First-principles data

formula	space group	theory	bulk modulus [GPa]	experiment
orthorhombic B2 Ru1	Pmmn	DFT (r2SCAN)	298	bulk modulus = 281 GPa (X-ray diffraction under pressure)
rhombohedral Au1 O2 Sc1	R$\bar{3}$m	DFT (r2SCAN)	150	-
tetragonal As1 O10 V3	P$\bar{4}$m2	r²SCAN+rVV10	68	-
trigonal Be3 Ni2 Si1	P$\bar{3}$m1	DFT (PBEsol)	183	-
tetragonal B2 Co1 Ni1 Y1	I$\bar{4}$m2	hybrid DFT (HSE06)	154	-
monoclinic Ba1 La4 S5	C2/m	r²SCAN+rVV10	77	-
tetragonal Co3 Nb4 Pt1 Si8	I$\bar{4}$2m	PET-OMat-S (machine-learned potential)	164	-
monoclinic C$_{16}$H$_{16}$I$_{2}$O$_{14}$Zn$_{2}$	C2	r²SCAN+rVV10	20	-
orthorhombic DyAlO$_{3}$	-	DFT (r2SCAN)	213	-
triclinic Al4 Ba1 O8 Sr1	P1	MACE-MPA-0 (machine-learned potential)	77	-
monoclinic C1 Sc1 Y1	P2$_{1}$/m	r²SCAN+rVV10	71	-
V2NSb	P63/mmc	DFT (PBEsol)	149	-